Calculated properties

In3 Pt2 (space group P-3m1, #164) | r²SCAN | ρλ along the c-axis 28.74 10⁻¹⁶ Ω m²
As4 Cs3 Sn1 Ta1 (space group C222, #21) | r²SCAN | mean atomic volume 40.7 Å3/atom
Au1 Ca2 La1 (space group Pmn21, #31) | r²SCAN | crystallographic density D_x 5.24 g/cm³ | decomposition energy (negative if stable) 43 meV per atom | cohesion energy 3.33 eV/atom | D(E_F) 1.07 per eV per atom
NaCl-type KBr | r²SCAN+rVV10 | K_0 18 GPa; vs measured: bulk modulus 14.8 GPa (NaCl structure, 298 K, adiabatic)
alpha-GeSe | HSE | computed direct band gap 1.41 eV; vs measured: smallest direct gap 1.15 eV (single crystal, room-temperature absorption)
Rb2MgSnO4 (space group Pnnm) | r²SCAN+rVV10 | K_0 102 GPa
Ca3 O8 P2 (space group R-3, #148) | r²SCAN | ΔH_f -3.12 eV/atom; vs measured: Ca3 O8 P2 (phase not stated): formation enthalpy -986.2 kcal/mol, or -3.29 eV/atom (298 K)
ordered Ta0.5Nb0.5C (space group R-3m, #166) | GGA-PBEsol | electronic density of states near the Fermi level (within about 0.2 eV) 0.336 states/eV per atom | Fermi-surface average of v_F 7.686 10⁵ m/s | VRH shear modulus G 226.2 GPa | aggregate Young's modulus Y (VRH) 553.1 GPa | elastic stiffness constant C11 620.8 GPa | elastic stiffness constant C12 166.3 GPa
Ti (space group P6/mmm, #191), at 6 GPa | GFN1-xTB (tight binding) | mean atomic volume 17.5 Å3/atom; vs measured: Ti (P63/mmc) at ambient pressure: volume 17.66 Å³/atom (diffraction)
O1 V1 (space group C2/m, #12), double counting: following, kelvin: 600 | PBEsol+DMFT at 600 K, paramagnetic | E_g (DMFT, paramagnetic) 0.0 eV | DFT+DMFT mass enhancement factor 4.0 | linear specific-heat coefficient γ (DMFT, per f.u.) 25.2 mJ/(mol K²) | largest long-time local moment (z component, paramagnetic DMFT) 1.7 Bohr magnetons | largest instantaneous local magnetic moment along one axis from DMFT 2.30 Bohr magnetons
ordered Hg0.5Cd0.5S (space group P3m1, #156), same cell size and shape as HgZnS2 | HSE06@PBE | computed bandgap energy 1.38 eV
Mo1 Ta1 W1 (space group P3m1, #156) | GGA-PBEsol | ΔH_f -0.10 eV/atom
2H-SnS2 (space group P-3m1, #164), two-dimensional crystal, 2-layer-thick film | LDA (VWN) (remark: doubtful: it includes the strain energy of another functional's geometry) | energy of cleavage 0.18 J m⁻²
Al1 Cs1 F6 Zn1 (space group Imma, #74) | r²SCAN | mean atomic volume 14.4 Å3/atom
Sc7 Si6 Zr3 (space group P-62m, #189) | PET-MAD, harmonic, on a structure that the potential relaxed and DFT didn't | lowest Γ-point optical phonon frequency from a machine-learned potential (negative if imaginary) 114 cm⁻¹ | highest zone-centre mode wavenumber from an ML force field neglecting LO/TO splitting 339 cm⁻¹ | lowest phonon frequency at cell-doubling wavevectors from a machine-learning potential (negative if imaginary) 79 cm⁻¹ | wavenumber of the largest imaginary mode from a machine-learned force field (written as negative, 0 if absent) 0 cm⁻¹ | highest phonon wavenumber calculated with a machine-learning force field 339 cm⁻¹ | average vibrational frequency calculated with a machine-learned force field 208 cm⁻¹
Ba1 Co1 H8 Mg2 (space group Pmmm, #47), wavelength: 633, thickness: 10 | r²SCAN | smallest principal value of ħω_p 3.18 eV | width of the transparency window above the lowest plasmon 2.85 eV | optical reflectivity at a wavelength of 633 nm 10 % | localised surface plasmon Q factor (−ε_1/ε_2) for 633 nm light 0.00 | CIELAB lightness 30 | CIELAB a* 7
Hg1 K2 O2 (space group I4/mmm, #139) | r²SCAN+rVV10 | magnetic moment per atom 0.00 μB/atom
B2 N1 P1 (space group P3m1, #156) | PET-OMAD-S (machine-learned potential) | mean atomic volume 8.7 Å3/atom
zinc-blende ZnS (space group F-43m, #216) | PBE0@PBE | computed bandgap energy 4.17 eV; vs measured: band gap 3.6 eV (sphalerite)
LiF (space group R3m) | r²SCAN | hydrostatic piezoelectric coefficient d_h 2.1 pC/N | lowest eigenvalue of the piezoelectric strain tensor d_3jk (field along polar axis 3) -8.6 pC/N | highest piezoelectric charge constant in shear 24.4 pC/N | maximum thickness-shear electromechanical coupling coefficient k² 25.8 %
Ba1 Ga1 Sn1 (space group P63/mmc, #194), wavelength: 1064, thickness: 10 | GGA-PBEsol | chroma C* 7 | flat-surface absorptance averaged over the solar spectrum 51 % | daylight transmittance at a film thickness of 10 nm 34 % | photon-energy span of the hyperbolic band 0.21 eV | polarization contrast in reflectance at 1064 nm 3 points
Al1 Cu1 Ta2 (space group P4/mmm, #123) | GGA-PBEsol | ρ_0λ within the basal plane 8.144 10⁻¹⁶ Ω m² | ν_H 0.325 | longitudinal sound speed in the polycrystalline material 4.747 km s⁻¹ | transverse elastic wave velocity in the polycrystal 2.417 km s⁻¹ | θ_D^el 323.7 K
xenotime YPO4 (space group I41/amd) | GGA-PBEsol | VRH shear modulus G 63.90 GPa | aggregate Young's modulus Y (VRH) 167.4 GPa | elastic stiffness constant C11 271.1 GPa | elastic stiffness constant C12 31.24 GPa | elastic stiffness constant C13 97.66 GPa | elastic stiffness constant C33 364.2 GPa
Li4 Mg2 O9 Os2 (space group C2/m, #12) | r²SCAN | largest atomic magnetic moment 1.11 Bohr magnetons | volume magnetization μ_0M 0.00 T | lowest energy among non-FM spin configurations, referenced to FM -352 meV per magnetic atom
O3 Pb1 Te1 (space group P21/m, #11) | G0W0 with spin-orbit coupling | computed bandgap energy 3.40 eV
Mg2AsN3 (space group Cc) | HSE | computed direct band gap 3.58 eV | crystallographic density D_x 3.88 g/cm³
NaCl-type TlBr | GW (G0W0@PBE) | computed bandgap energy 3.09 eV; vs measured: TlBr (Pm-3m): band gap 2.8 eV
hcp Os | GGA-PBEsol | K_0 435 GPa; vs measured: bulk modulus 389 GPa (hcp, powder, 298 K, isothermal, third-order Birch-Murnaghan fit, quasi-hydrostatic, X-ray diffraction)
B1 LiH | GGA-PBE | K_0 36 GPa; vs measured: bulk modulus 31.95 GPa (single crystal, 298 K, natural Li isotopes, adiabatic)
Al2 As2 K1 Ni4 (space group I4/mmm, #139) | r²SCAN | crystallographic density D_x 5.45 g/cm³ | cohesion energy 4.09 eV/atom | D(E_F) 0.652 per eV per atom
Al1 Li5 Se4 (space group P21/m, #11) | GGA-PBE | ΔH_f -1.19 eV/atom
Pb3S2I2 (space group C2/m) | HSE | computed direct band gap 1.91 eV